First-principles data

Formula; Symmetry; System; Theory; Remark; Result; measured
Sr3HfV2O9; C2; -; r2SCAN+U and HSE06; -; "ν of the strongest IR band 198 cm⁻¹; integrated IR intensity (strongest peak) 2624 km/mol; total intensity of the IR-active modes 23542 km/mol; highest polar LO phonon frequency 853 cm⁻¹"; -
Nd2Sb; I4/mmm; -; r2SCAN+rVV10; -; "ρλ product along the least favorable axis 37.4 ×10⁻¹⁶ Ω m²; charge-current spin polarization P_j 28 %"; -
ordered Sc0.25In0.25Al0.5N; P2/m; -; MACE-MPA-0 (machine-learned potential); -; lowest ω_opt(Γ) (< 0 if imaginary) 127.8 cm⁻¹; -
Nd2SrTe4; P2/m; -; r2SCAN+rVV10; -; highest principal lattice thermal conductivity (LTC) at 300 K from an r2SCAN phonon BTE calculation 3.74 W m-1 K-1; -
Zn2MgTe3; Cc; Te_Zn, Wyckoff 4a (0.0, 0.25, 0.5), at the chemical potential limit that most favors the defect; r2SCAN+rVV10 with HSE06 band edges; -; formation energy with the Fermi level at midgap 1.91 eV; -
tantalum oxytrifluoride (TaOF3); Cmcm; -; HSE06; -; "electronic dielectric constant 2.94; index of refraction (n) 1.72; linear birefringence 0.227; below-gap reflectance 0.069; electronic polarizability 6.00 Å³ per formula unit"; -
C2H9N11O8; C2/c; -; HSE06+D3(BJ); -; "calculated minimum vertical band gap 4.702 eV; reciprocal of the direction-averaged inverse hole effective mass 8.041 m_e"; -
ThCuTlSe3; Cmcm; Vac_Th, growth conditions giving the lowest defect formation energy; r2SCAN+rVV10 with HSE06 band edges; further charges may be stable; formation energy with the Fermi level at midgap 0.87 eV; -
Ga2Zn2Sr2Ba; R-3m; -; r2SCAN+rVV10; -; "size of the Sr NMR quadrupolar coupling C_Q 17.2 MHz; highest nuclear quadrupole resonance frequency of strontium 2.87 MHz; main component V_zz of the EFG tensor at Zn 8.17 ×10²¹ V/m²; zinc electric field gradient (EFG) asymmetry parameter 0.00; size of the Zn NMR quadrupolar coupling C_Q 24.1 MHz; highest nuclear quadrupole resonance frequency of zinc 7.23 MHz"; -
Pd3CoZr8; P4/mmm; same cell size and shape as Ti8CoPd3; PBEsol+DMFT; -; "largest persistent d-electron local moment in the paramagnet 0.240 Bohr magnetons; maximum instantaneous local moment of a d shell 1.413 Bohr magnetons; m*/m_band 1.076"; -
AlRuBa2O6; Fm-3m; applied [110]–[001] shear of +4.5%; r2SCAN; not the ground state; "maximum local spin moment 1.686 Bohr magnetons; total energy per atom referenced to zero strain 10.38 meV atom⁻¹; σ_shear 6.002 GPa"; -
RuZnBa2O6; Fm-3m; -; r2SCAN; -; "d_NN(Ru–O) 1.93 angstrom; d_NN(Zn–O) 2.11 angstrom; d_NN(Ba–O) 2.85 angstrom"; -
I-42d ZnSiAs2(110) on Pnnm InS(100); -; -; r2SCAN+rVV10 with HSE06 band edges; -; "valence-band offset (ZnSiAs2 minus InS) 1.70 eV; conduction-band offset (ZnSiAs2 minus InS) 1.51 eV"; -
Rb4Th2P6Se18; P-1; -; r2SCAN+rVV10; -; net magnetic moment μ 0.00 μB per atom; -
Ni2FeTe4; C2/m; biaxially strained by +0.5% in the (100) plane; PBEsol; -; net magnetic moment μ 0.07 μB per atom; -
USc6O12; R-3; -; r2SCAN; -; formation energy per atom -3.74 eV atom⁻¹; -
CoFe4B2P; I4/mcm; -; r2SCAN; -; "ħω_p (intraband, unscreened) 3.70 eV; minimum unscreened plasma energy over polarizations 3.40 eV; solar absorptance at zero transmittance 42 %; fraction of daylight transmitted by a 10-nm-thick film 25 %; avg. Im ε_inter for λ from 800 to 2500 nm 39"; -
Y9Sb7O24; Cmm2; -; r2SCAN; -; "shear modulus μ 48 GPa; Young's modulus (Y) 123 GPa"; -
Mn4BaSb12; Im-3; -; r2SCAN+rVV10; -; "Sb 5p orbital occupancy per atom 3.5; occupied Sb 5p band center relative to the Fermi level -3.23 eV"; -
tungsten tetraboride (WB4); Immm; applied [100]–[010] shear of +2.25%; WC; -; density of states within about 0.2 eV of the Fermi energy 0.084 states/eV per atom; -
HfCu2TeSeS; C2/m; -; r2SCAN; -; average volume per atom 22.5 Å³ per atom; -
LaMgAl; Imma; -; r2SCAN; -; "ε′(633 nm) -12; ε″(633 nm) 29"; -
cubic double perovskite BYNO; -; -0.5% axial strain in the [111] direction; PBEsol; -; "a-axis length 8.401 angstrom; D_calc 6.190 g/cm^3; mean nearest-neighbour (NN) spacing 2.203 angstrom; minimum first-shell distance around O 1.986 angstrom; maximum first-shell bond length around oxygen 2.214 angstrom; average lateral strain 0.154 %"; "unstrained Ba2YNbO6 (Fm-3m): a = 8.432 Å (diffraction); unstrained Ba2YNbO6 (Fm-3m): density 6.11 g/cm³"
ULiO3; R-3c; -; r2SCAN; -; K_0 131 GPa; -
AgNaF4; I4/mcm; -; r2SCAN; -; "shear modulus μ 22.6 GPa; Young's modulus (Y) 57.6 GPa; transverse contraction ratio 0.27; D_calc 4.35 g/cm^3; bulk modulus −V(∂P/∂V) 42.0 GPa; elastic anisotropy (universal index) 0.14"; density 4.23 g/cm³ (KBrF4 type, powder, X-ray density)
Ga3ZnBa; I-4m2; -; LDA; -; formation energy per atom -0.46 eV atom⁻¹; -
MgBaTe2O7; Ama2; electrons; HSE06 with spin–orbit coupling; -; "thermoelectric power (TEP) at 300 K with doping of 1e+18 per cubic centimetre -568 uV/K; thermoelectric power (TEP) at 300 K with doping of 1e+19 per cubic centimetre -370 uV/K; thermoelectric power (TEP) at 300 K with doping of 1e+20 per cubic centimetre -174 uV/K; thermoelectric power (TEP) at 300 K with doping of 1e+21 per cubic centimetre -32 uV/K"; -
Mg5CdS6; C2/m; -; r2SCAN; -; "Pugh's ratio B/G 1.52; P-wave velocity V_P 6.79 km s⁻¹; shear sound velocity 4.02 km s⁻¹; average speed of sound 4.45 km s⁻¹; θ_Debye 505 K; theoretical minimum κ_L 1.2 W m-1 K-1"; -
Pt3La2; Cmce; -; r2SCAN; -; average volume per atom 22.7 Å³ per atom; -
ZrSe3 (001) (P21/m) deposited on Si2N2O (110) (Cmc21); -; -; r2SCAN+rVV10; -; "interface separation energy 0.230 J m-2; minimum distance across the interface d_min 1.82 angstrom; interfacial dipole shift -0.777 eV"; -
(NH4)2CuBr4·2H2O; P42/mnm; -; HSE06; -; calculated minimum direct band gap 3.07 eV; -
AgLiPtSb; F-43m; same cell size and shape as PtPdAgSb; HSE06; -; lowest ω_opt(Γ) (< 0 if imaginary) 96.46 cm⁻¹; -